DFT results

rock-salt thorium monocarbide (Fm-3m) / BLYP / average volume per atom 20.0 Å3/atom
rhombohedral LiRuCl₆ (R-3) / r²SCAN (remark: not the ground state) / average volume per atom 22.6 Å3/atom
tetragonal Y₂RuGe₂ (P4/mbm) / r²SCAN / average volume per atom 19.9 Å3/atom
cubic HfNiIrIn (F-43m) / r²SCAN / average volume per atom 16.3 Å3/atom
rhombohedral MgCd₃S₂Se₂ (R3m), 6 GPa / r²SCAN / average volume per atom 24.1 Å3/atom
Y3GaN (Pm-3m) / r²SCAN / average volume per atom 21.2 Å3/atom
monoclinic RbNaScCl₅ (C2/c) / r2SCAN+rVV10 / average volume per atom 28.4 Å3/atom
AgSn4 (Ccce) / vdW-DF3-opt2 / average volume per atom 25.7 Å3/atom
tetragonal CsCaBi (P4/nmm) / r2SCAN+rVV10 / average volume per atom 44.4 Å3/atom
La2AuAl7 (P4mm) / r²SCAN / average volume per atom 21.0 Å3/atom
orthorhombic C₇H₄EuO₅P (Pna2₁) / r2SCAN+rVV10 / average volume per atom 11.1 Å3/atom
cubic Ba₂CaRhO₆ (Fm-3m) / r²SCAN / average volume per atom 14.5 Å3/atom
triclinic C₉H₇BrCuN₃O₂ (P-1) / r2SCAN+rVV10 / average volume per atom 10.2 Å3/atom; vs experiment: volume = 11.33 Å³/atom (298 K, diffraction)
cubic YAg₃Ti₄O₁₂ (Im-3) / r²SCAN / average volume per atom 10.9 Å3/atom
monoclinic K₁₆CoMo₇O₃₂ (Pm) / r2SCAN+U / average volume per atom 18.4 Å3/atom
CaMgAl4 (F-43m) / PBEsol / average volume per atom 19.8 Å3/atom
orthorhombic Mo₂RhCo (Pmmm), +2.4% uniaxial strain parallel to [001] / PET-MAD-S 1.6 (machine-learned potential) / average volume per atom 13.8 Å3/atom
rhombohedral Sc₅SeP₄ (R-3m) / HSE06 / average volume per atom 19.0 Å3/atom
tetragonal Rb₂MoCl₄Br₂ (I4/mmm) / HISS / average volume per atom 31.0 Å3/atom
AlB2-type vanadium diboride (P6/mmm), +1.5% uniaxial strain parallel to [0001] / PBEsol / average volume per atom 7.8 Å3/atom; vs experiment: unstrained VB2 (P6/mmm): volume = 7.82 Å³/atom (diffraction)
Be2GaO2(BO3) (Imma) / r²SCAN / average volume per atom 8.1 Å3/atom
monoclinic Ca₆SiGe₅ (C2) / PBEsol / average volume per atom 23.9 Å3/atom
MoSi2-type Ti2Pd (I4/mmm), -0.75% uniaxial strain along [100] / r²SCAN / average volume per atom 15.9 Å3/atom; vs experiment: unstrained Ti2Pd (I4/mmm): volume = 16.00 Å³/atom (diffraction)
UCoGa (P-62m), +1.6% biaxial strain in the (0001) plane / MACE-MPA-0 (machine-learned potential) / average volume per atom 16.9 Å3/atom
Ti6Zn5Al (Cmmm) / r²SCAN / average volume per atom 15.4 Å3/atom
BaCuP (I41md) / r²SCAN / average volume per atom 23.2 Å3/atom
triclinic LaTeO₃F (P-1) / r²SCAN / average volume per atom 19.5 Å3/atom
tetragonal V₃NiAu (I4mm) / r²SCAN / average volume per atom 13.6 Å3/atom
orthorhombic Pt₆Ag₂Zn (Fmmm), +2.4% equibiaxial strain in (001) / HSE06 / average volume per atom 15.7 Å3/atom
tetragonal Hf₄Ni (I4/m), 6 GPa / PBEsol / average volume per atom 18.1 Å3/atom
tetragonal AgAuCuSbSe₄ (I-4) / r²SCAN / average volume per atom 25.6 Å3/atom
tetragonal Fe₄NiAl₅ (P4/mmm) / PBEsol / average volume per atom 11.5 Å3/atom